* orthorhombic FePt2Zn (Pmmm): r²SCAN bulk modulus 208 GPa
* Gd2O3 (P63/mmc): HSE bulk modulus 136 GPa [experimental value: Gd2O3 (Ia-3): bulk modulus 125 GPa (powder, equation of state)]
* BaMgGa (P4/nmm): GGA-PBEsol bulk modulus 26 GPa
* monoclinic BiMg2O3(OH)3 (Cm): r²SCAN+rVV10 bulk modulus 88 GPa
* rocksalt rubidium fluoride (Fm-3m): r²SCAN bulk modulus 30 GPa [experimental value: bulk modulus 26.2 GPa (NaCl structure, 298 K, adiabatic)]
* trigonal BiCoRuO6 (P312): r²SCAN+U bulk modulus 135 GPa
* monoclinic Y2Cu2P3 (C2/m): r²SCAN bulk modulus 104 GPa
* AlB2-type titanium diboride (P6/mmm): MS2 bulk modulus 265 GPa [experimental value: bulk modulus 246 GPa (ceramic, average over several tests, plate impact tests)]
* Hf2MoCd (P4/mmm), on the lattice of Hf2MoIn: GGA-PBEsol bulk modulus 123 GPa
* orthorhombic Cu3Zn2 (Fdd2): r²SCAN bulk modulus 139 GPa
* tetragonal Sr2AgZn7 (P-4m2): r²SCAN bulk modulus 56 GPa
* orthorhombic CaMgFe2O5 (Cmcm): r²SCAN+U bulk modulus 172 GPa